{"formula": "cubic Zr₃V₃C", "sg": "#227", "xc": "r2SCAN", "ω_max [cm^-1]": 560, "first moment of the normalized phonon density of states [cm^-1]": 211, "Debye temperature from the mean phonon frequency [K]": 405, "widest gap in the phonon density of states [cm^-1]": 190, "zero-point energy [meV atom⁻¹]": 39.2, "c_v at 298 K [kJ/(kg K)]": 0.359}
{"formula": "tetragonal ErPt₂Si₂", "sg": "#139", "case": "(001) facet, top layer Er, then Si", "xc": "r2SCAN", "workfunction [eV]": 2.76}
{"formula": "Amm2 BaTiO3(100) on Fm-3m BaS(100)", "xc": "r2SCAN+rVV10 with HSE06 band edges", "ΔE_v (BaTiO₃ relative to BaS) [eV]": -1.46, "ΔE_c (BaTiO₃ relative to BaS) [eV]": -1.01}
{"formula": "tetragonal SrMgB₁₂", "sg": "#123", "xc": "r2SCAN", "NN B–B separation [Å]": 1.64, "NN Mg–B separation [Å]": 3.03, "NN Sr–B separation [Å]": 3.05}
{"formula": "cubic KRaEuWO₆", "sg": "#216", "xc": "r2SCAN shifted to the HSE06 gap", "direct absorption edge (α = 10 μm⁻¹) [eV]": 3.49, "direct-transition absorption coefficient α(589 nm) [per μm]": 0.00, "ideal solar cell efficiency η (thickness L = 0.5 μm, direct absorption) [%]": 1.7}
{"formula": "Ca8Mg2Ir", "sg": "C2/m", "xc": "r2SCAN", "elastic constant C44 [GPa]": 9.4, "elastic constant C55 [GPa]": 12.1, "elastic constant C66 [GPa]": 13.4, "elastic constant C15 [GPa]": -2.6, "elastic constant C25 [GPa]": 3.6, "elastic constant C35 [GPa]": -2.3}
{"formula": "cubic SrPt₄Ag", "sg": "#216", "case": "(100) facet, top layer a half layer of Ag, then 2 Pt", "xc": "r2SCAN", "isotropic part of the surface stress tensor (positive for tension) [N/m]": 1.0}
{"formula": "rhombohedral Ga₄Al₃PAs₆", "sg": "#160", "xc": "PBEsol", "minimum optical phonon frequency ω_min at the Γ point (imaginary modes negative) [cm^-1]": 36.07}
{"formula": "Ce3Pt4Ge2Si2", "sg": "Immm", "case": "at 6 GPa", "xc": "PBEsol", "density of states within about 0.4 eV of the Fermi energy [states/eV per atom]": 2.354, "largest on-site spin moment [μ_B]": 0.004, "DOS spin polarization near E_F [%]": 3.76}
{"formula": "triclinic Cu₄AuPO₄", "sg": "#1", "xc": "r2SCAN+rVV10", "E_form [eV atom⁻¹]": -1.08}
{"formula": "Ag2PuF6", "sg": "Immm", "xc": "r2SCAN", "energy above the convex hull [meV atom⁻¹]": 13, "atomization energy per atom [eV atom⁻¹]": 4.28, "mass per unit volume [g/cc]": 7.06, "heat of formation with spin-orbit effects included [eV atom⁻¹]": -2.711}
{"formula": "Pu2I3F", "sg": "C2/m", "xc": "r2SCAN+rVV10", "magnetic moment [μB/atom]": 2.00}
{"formula": "orthorhombic HgSnS", "sg": "#63", "xc": "r2SCAN with spin–orbit coupling", "remark": "The undoped crystal's own electrons and holes change the coefficient by 10 μV/K or more up to 10²⁰ per cm³ at 300 K, up to 10²⁰ at 600 K and up to 10²⁰ at 900 K, and the second set's often at heavier doping and lower temperature too. Those values, of which some even have their sign reversed, hang on the overlap, and on giving electrons and holes the same relaxation time. r2SCAN can close a real gap. HSE06 gives these bands no gap", "thermopower S (undoped, T = 300 K) [μV/K]": -15, "thermopower S (undoped, T = 600 K) [μV/K]": -15, "thermopower S (undoped, T = 900 K) [μV/K]": -12}
{"formula": "MgCd3Se4", "sg": "P-43m", "case": "Ni on Mg's site", "xc": "r2SCAN+rVV10 with HSE06 band edges", "unpaired-electron count n_unp at a net charge of +1": 3, "unpaired-electron count n_unp at a net charge of 0": 2, "unpaired-electron count n_unp at a net charge of -1": 1}
{"formula": "tetragonal Ba₂ScO₃F", "sg": "#107", "case": "Sc antisite on the Ba site, site 2a at 0 0 0.28", "xc": "HSE06", "(+1/0) donor level above the valence band [eV]": 4.13, "(+1/0) donor level below the conduction band [eV]": 0.91}
{"formula": "orthorhombic WV₂Re₂Al", "sg": "#44", "case": "1 + 1 superlattice", "xc": "HSE06", "calculated bandgap energy [eV]": 0.00}
{"formula": "Fm3̄m Au(111)/Fm3̄m ThO₂(111)", "xc": "r2SCAN+rVV10", "shortest interfacial contact distance [Å]": 2.32, "interface dipole (ID) [eV]": 1.12}
{"formula": "tetragonal Li₂SrSnS₄", "sg": "#121", "xc": "HSE06", "calculated E_g^dir [eV]": 3.66, "calculated fundamental gap including spin–orbit effects [eV]": 3.64, "calculated minimum vertical band gap in the presence of SOC [eV]": 3.66, "expt.": "band gap = 3.1 eV (tetragonal), band gap = 3.1 eV (powder, optical absorption edge)"}
{"formula": "monoclinic Sr₂Zn(BO₃)₂", "sg": "#12", "xc": "r2SCAN", "high-frequency dielectric constant": 3.20, "ionic contribution to the dielectric constant": 8.61, "index of refraction": 1.79, "birefringence": 0.080, "reflectance in the transparent region below the gap": 0.080, "electronic contribution to the polarizability [Å³ per formula unit]": 12.7}
{"formula": "cubic Ba₂InTaO₆", "sg": "#225", "case": "vacant Ta site, in the growth that favours it most", "xc": "r2SCAN with HSE06 band edges", "defect formation energy E^f for a mid-gap Fermi level [eV]": 1.98}
{"formula": "corundum-type Mg₄Nb₂O₉", "case": "substitutional Li impurity at the Mg site, site 4d at 1/3 2/3 0.02", "xc": "DD-RSH-CAM", "remark": "further charges may be stable", "(0/−1) acceptor level above the valence band [eV]": 1.89, "(0/−1) acceptor level below the conduction band [eV]": 4.93}
{"formula": "tetragonal Mn₂FeF₈", "sg": "#121", "xc": "HSE06", "calculated band gap in one spin channel [eV]": 8.46}
{"formula": "monoclinic V₂S₃", "sg": "#11", "xc": "r2SCAN", "mean-field estimate of the ordering temperature [K]": 589, "Θ_CW [K]": 299, "spin-wave bandwidth [meV]": 321, "speed of the fastest magnons [km s⁻¹]": 19}
{"formula": "monoclinic Rb₂UBr₄Cl₂", "sg": "#12", "xc": "r2SCAN+U", "E_form [eV atom⁻¹]": -1.98}